According to r2SCANh, BrIn7MoSb15Sn4Zn4 (P1, triclinic) has a net moment of 0.09 μB per atom.
According to r2SCAN+D4, spinel CdCr2Se4 has a net moment of 0.86 μB per atom. When it is measured, the saturation moment per atom is 0.8543 μB (magnetometry).
According to r2SCAN+rVV10, AlMgO4Sc (P21/m, monoclinic) has a net moment of 0.00 μB per atom.
At the r2SCAN level, Bi11InPd6 (Cm, monoclinic) shows a net moment of 0.00 μB per atom.
According to r2SCAN, Se4VZn2 (I-4, tetragonal) ((001) in-plane biaxial strain of -1.2%) has a net moment of 0.14 μB per atom.
According to r2SCAN, BKS4U (P21/m, monoclinic) has a net moment of 0.29 μB per atom.
At the BEEF-vdW level, marokite (CaMn2O4) (remark: in its own antiferromagnetic order) shows a net moment of 0.00 μB per atom.
According to r2SCAN, Bi5NO10 (P21/c, monoclinic) has a net moment of 0.00 μB per atom.